According to r²SCAN, Ba2PtO4 (space group I41/acd) has an energy above hull of 42 meV/atom, a cohesive energy of 5.05 eV/atom, a density of 8.06 g/cm³ and a formation energy with spin-orbit coupling of -2.052 eV/atom.
At the r²SCAN level, CeDyS3 (space group Pnma) (remark: 4f levels left out) shows an energy above hull of 3 meV/atom, a density of 5.79 g/cm³ and a net moment without the 4f moments of Dy of 1 μB per formula unit. In the lab, it shows a density of 5.98 g/cm³ (Gd2S3 type, X-ray density, X-ray diffraction).
According to r2SCAN+U+rVV10, FeBr2·4H2O (space group P21/c) has an energy above hull of 0.0 meV/atom and a density of 2.78 g/cm³.
According to r²SCAN, Nb$_3$InO$_9$ (space group P2$_1$, no. 4) has an energy above hull of 58 meV/atom, a cohesive energy of 6.29 eV/atom and a density of 5.66 g/cm³.
According to r2SCAN+U, K4MnMo3O12 (space group P-1) has an energy above hull of 0.0 meV/atom and a density of 3.24 g/cm³.
At the r²SCAN level, PmCsSiO$_4$ (space group P2$_1$/m, no. 11) (remark: 4f levels left out) shows an energy above hull of 16 meV/atom and a density of 4.90 g/cm³.
According to r²SCAN, Na$_2$PdN$_4$O$_8$ (space group Pna2$_1$, no. 33) has an energy above hull of 88 meV/atom, a cohesive energy of 3.89 eV/atom and a density of 2.85 g/cm³.
According to r²SCAN, MgLiNaF$_4$ (space group Imma, no. 74) has an energy above hull of 62 meV/atom, a cohesive energy of 4.48 eV/atom and a density of 2.64 g/cm³.
At the r²SCAN level, RuSbO₄ (space group P2₁/c) shows an energy above hull of 0.0 meV/atom, a cohesive energy of 4.72 eV/atom, a density of 7.04 g/cm³ and a formation energy with spin-orbit coupling of -1.345 eV/atom.
At the r2SCAN+rVV10 level, AgLa$_6$N$_3$ (space group P2$_1$/m, no. 11) shows an energy above hull of 106 meV/atom, a cohesive energy of 5.22 eV/atom and a density of 6.48 g/cm³.
According to r²SCAN, Bi$_2$Rh$_2$NbSc (space group Pmn2$_1$, no. 31) has an energy above hull of 0.0 meV/atom, a cohesive energy of 4.96 eV/atom, a density of 9.94 g/cm³ and a formation energy with spin-orbit coupling of -0.589 eV/atom.
At the r²SCAN level, VCu$_3$Se$_4$ (space group P-43m, no. 215) shows an energy above hull of 0.0 meV/atom, a cohesive energy of 3.88 eV/atom and a density of 5.32 g/cm³.
According to r²SCAN, AlCuIrNb (space group F-43m, no. 216) has an energy above hull of 38 meV/atom, a cohesive energy of 5.81 eV/atom, a density of 10.67 g/cm³ and a formation energy with spin-orbit coupling of -0.545 eV/atom.
At the r²SCAN level, CuFrF$_5$ (space group Immm, no. 71) shows an energy above hull of 4 meV/atom, a density of 5.36 g/cm³ and a formation energy with spin-orbit coupling of -1.877 eV/atom.
According to r²SCAN, Sn$_8$O$_{13}$P$_2$ (space group C2/m, no. 12) has an energy above hull of 28 meV/atom, a cohesive energy of 4.74 eV/atom, a density of 5.39 g/cm³ and a formation energy with spin-orbit coupling of -1.699 eV/atom.
At the r2SCAN+rVV10 level, In$_2$Y$_2$SeS$_3$ (space group P3m1, no. 156) shows an energy above hull of 87 meV/atom, a cohesive energy of 4.83 eV/atom and a density of 4.66 g/cm³.
At the r²SCAN level, YLi$_5$O$_4$ (space group P2/m, no. 10) shows an energy above hull of 39 meV/atom, a cohesive energy of 4.76 eV/atom and a density of 3.20 g/cm³.
According to r2SCAN+rVV10, C$_5$H$_2$F$_2$N$_2$O$_3$ (space group P2$_1$/c, no. 14) has an energy above hull of 633 meV/atom, a cohesive energy of 4.82 eV/atom and a density of 1.99 g/cm³.
At the r2SCAN+rVV10 level, PrBr$_2$ (space group R3m, no. 160) (remark: 4f levels left out) shows an energy above hull of 2 meV/atom, a density of 5.15 g/cm³ and a net moment without 4f moments of 1 μB per formula unit.
According to r2SCAN+rVV10, YNa$_2$RbCl$_6$ (space group R3, no. 146) has an energy above hull of 36 meV/atom, a cohesive energy of 3.93 eV/atom and a density of 2.57 g/cm³.
At the r²SCAN level, Zn$_2$NaRb$_7$O$_6$ (space group P-1, no. 2) shows an energy above hull of 1 meV/atom, a cohesive energy of 3.00 eV/atom and a density of 4.18 g/cm³.
According to r2SCAN+rVV10, PuSrRb$_2$Br$_8$ (space group P2/m, no. 10) has an energy above hull of 101 meV/atom, a cohesive energy of 3.48 eV/atom, a density of 4.00 g/cm³ and a formation energy with spin-orbit coupling of -1.882 eV/atom.
At the r²SCAN level, CoS (space group P4/m, no. 83) shows an energy above hull of 147 meV/atom, a cohesive energy of 4.20 eV/atom and a density of 3.34 g/cm³. Measurements on CoS (P63/mmc) find a cohesive energy of 4.1 eV per atom and a density of 5.95 g/cm³.
According to r²SCAN, Bi$_2$PdFeTi$_2$ (space group I-42d, no. 122) has an energy above hull of 46 meV/atom, a cohesive energy of 4.04 eV/atom, a density of 9.38 g/cm³ and a formation energy with spin-orbit coupling of -0.207 eV/atom.
At the r²SCAN level, CuAgP$_2$O$_6$ (space group C2/c, no. 15) shows an energy above hull of 83 meV/atom, a cohesive energy of 4.75 eV/atom and a density of 4.22 g/cm³.
According to r2SCAN+rVV10, β-AgIO$_3$ has an energy above hull of 0.0 meV/atom, a cohesive energy of 3.00 eV/atom, a density of 6.42 g/cm³ and a formation energy with spin-orbit coupling of -0.355 eV/atom. In the lab, AgIO3 (Pca21) shows a formation enthalpy of -171 kJ/mol (at 298 K, from a thermochemical table). In the lab, AgIO3 (orthorhombic, Pca21) shows a density of 5.89 g/cm³.
According to r2SCAN+rVV10, AuNa$_2$Rb$_3$Sb$_2$ (space group R-3m, no. 166) has an energy above hull of 0.0 meV/atom, a cohesive energy of 2.35 eV/atom, a density of 4.60 g/cm³ and a formation energy with spin-orbit coupling of -0.575 eV/atom.
At the r²SCAN level, KLiMoO$_4$·H$_2$O (space group Pbca, no. 61) shows an energy above hull of 0.0 meV/atom, a cohesive energy of 4.63 eV/atom and a density of 2.85 g/cm³.
According to r2SCAN+rVV10, MnAc$_2$BaS$_5$ (space group I4/mcm, no. 140) has an energy above hull of 0.0 meV/atom, a cohesive energy of 5.45 eV/atom, a density of 5.76 g/cm³ and a formation energy with spin-orbit coupling of -2.248 eV/atom.
According to r²SCAN, YScSe3 (space group Cmcm) has an energy above hull of 23 meV/atom, a cohesive energy of 5.21 eV/atom and a density of 5.20 g/cm³.
At the r²SCAN level, SrB$_2$S$_4$ (space group R-3, no. 148) shows an energy above hull of 13 meV/atom, a cohesive energy of 4.80 eV/atom and a density of 2.49 g/cm³.
According to r²SCAN, CuGdO$_3$ (space group R-3c, no. 167) has an energy above hull of 44 meV/atom, a cohesive energy of 5.49 eV/atom and a density of 8.24 g/cm³.